First-principles data

* johachidolite (CaAlB3O7): r²SCAN atomic volume 8 Å3/atom [lab value: volume = 8.51 Å³/atom (diffraction)]
* rubidium protactinium plutonium telluride Rb2Pa2PuTe6 (#12): r2SCAN+rVV10 atomic volume 41 Å3/atom
* titanium iridium silicide TiIrSi (#62), uniaxial [001] strain of +1%: GGA-PBEsol atomic volume 14 Å3/atom
* cesium indium selenide CsInSe (#129): optB88-vdW atomic volume 38 Å3/atom